Computed values

Formula & Symmetry & System & Theory & Remark & Result & experiment \\
\hline
Cu5ZnAl2 & P4/mmm & - & DFT-r2SCAN & - & average Cu Bader charge -0.64 e; average Zn Bader charge 0.08 e; average Al Bader charge 1.56 e & - \\
TiCo$_{4}$Ge$_{3}$ & I4/mmm & +1.2% biaxial strain in the (001) plane & DFT-PBEsol & - & magnetization M 0.34 μ_B/atom & - \\
ScCu2 & I4/mmm & - & DFT-r2SCAN & - & wavelength of the reflectance dip 720 nm; reflectance at the dip 43 % & - \\
Fe$_{3}$OF$_{5}$ & P1 & - & r2SCAN+U & - & convex hull distance ΔE$_{hull}$ 37 meV/atom; ρ 4.35 g/cm³ & - \\
ZnIn$_{2}$S$_{4}$ & I$\bar{4}$2m & - & DFT-r2SCAN & - & atomic volume 24.3 Å³ per atom & ZnIn2S4 (R3m): volume = 22.65 Å³/atom (diffraction) \\
SrIr3Sn2 & P6/mmm & - & DFT-r2SCAN & - & daylight transmittance of a 10 nm film 35 %; spectral extent of optical hyperbolicity 0.00 eV; ⟨ε$_{2}$^inter⟩ (800–2500 nm) 30 & - \\
BaYZn$_{4}$ & P6/mmm & - & DFT-r2SCAN & - & unscreened free-carrier plasma energy ħω_p 3.16 eV; smallest principal Drude plasma energy ħω_p 1.58 eV; lowest plasmon energy ħω_pl 11.23 eV; −ε′/ε″ (633 nm) 0.10; percentage of solar radiation absorbed by an opaque slab 43 %; daylight transmittance of a 10 nm film 34 % & - \\
CuSeO$_{4}$·5H$_{2}$O & P$\bar{1}$ & - & r2SCAN+rVV10 & - & enthalpy of formation -0.98 eV per atom & formation enthalpy = -466.96 kcal/mol for CuSeO4(H2O)5 (298 K) \\
K$_{4}$Al$_{3}$Si$_{3}$O$_{12}$Cl sodalite & - & - & DFT-HSE06 & - & theoretical energy band gap 6.30 eV & - \\
CaVO$_{3}$ & P$\bar{1}$ & - & DFT-HSE06 & - & theoretical energy band gap 1.60 eV & - \\
MgCdZnS3 & R3m & - & SevenNet-l3i5+D3(BJ) (machine-learned potential) & without LO-TO splitting & highest optical phonon frequency at Γ 361 cm^-1 & - \\
quartz-type GeO$_{2}$ & - & +1.6% uniaxial strain along [1-100] & DFT-r2SCAN & - & wavenumber of the lowest-lying optical phonon at the Brillouin zone centre (negative if imaginary) 117.6 cm^-1; average ε$_{∞}$ 2.936; zero-frequency electronic refractive index (directional average) 1.714 & unstrained GeO2 (P42/mnm): electronic permittivity = 4.4 (along c); unstrained GeO2 (quartz, P3121): refractive index = 1.735 \\
BaGaO(BO3) & Pccn & - & DFT-r2SCAN & - & incompressibility K 61.8 GPa & - \\
BaCo2(P2O7)2 & P-1 & - & r2SCAN+U & - & convex hull distance ΔE$_{hull}$ 13 meV/atom; ρ 3.59 g/cm³ & - \\
Y$_{2}$MgIn$_{3}$ & Fmmm & - & DFT-r2SCAN & - & colour parameter L* 79; color coordinate a* -2; yellowness (b*) 2; chroma (C*$_{ab}$) 3 & - \\
YPt3Si & I4mm & - & DFT-r2SCAN & - & 400–700 nm absorption cross section per volume of a sphere in water in the small-particle limit 16 μm²/μm³; 700–1350 nm absorption cross section per volume of a sphere in water in the small-particle limit 5.2 μm²/μm³ & - \\
VB$_{2}$ & R$\bar{3}$m & +1.6% uniaxial strain along [0001] & vdW-DF3-opt1 & - & density of states within about 0.2 eV of the Fermi energy 0.203 states/eV per atom & - \\
TlTcH$_{2}$Br$_{8}$ & C2/m & - & r2SCAN+rVV10 & - & H–Br nearest-neighbor distance 1.50 Å; Tc–Br nearest-neighbor distance 2.50 Å; Tl–Br nearest-neighbor distance 2.83 Å & - \\
LiRuSn4 & I4/mcm & - & DFT-r2SCAN & - & electron-phonon coupling strength 0.46; partial λ of the lowest three phonon branches relative to λ$_{tot}$ 10 %; T$_{c}$ 0.62 K; T$_{c}$^aniso 0.71 K; McMillan T$_{c}$ 0.70 K; Allen–Dynes T$_{c}$ 0.71 K & - \\
SrC2 & Cmcm & - & DFT-r2SCAN & - & atomic volume 15.1 Å³ per atom & SrC2 (I4/mmm): volume = 19.09 Å³/atom (diffraction) \\
GaAs(110) [F$\bar{4}$3m]/BaO(100) [Fm$\bar{3}$m] junction, coincidence cell 2 & - & - & r2SCAN+rVV10 & - & W$_{sep}$ 0.316 J/m²; shortest film–substrate distance 3.43 Å; interfacial dipole 0.754 eV & - \\
BaSnBi2 & Cmcm & +3% biaxial strain in the (100) plane & DFT-PBEsol & - & density of states within about 0.2 eV of the Fermi energy 0.475 states/eV per atom; strain energy 7.781 meV/atom; avg. in-plane stress (+ = tension) 1.180 GPa & - \\
Ti$_{2}$NiRu & P4/mmm & - & DFT-r2SCAN & - & shear modulus μ 82.2 GPa; E 216 GPa; Poisson coefficient 0.31; ρ 7.61 g/cm³; incompressibility K 194 GPa; universal anisotropy 0.05 & - \\
KYO$_{2}$ & R$\bar{3}$m & - & DFT-r2SCAN & - & atomic volume 16.0 Å³ per atom & - \\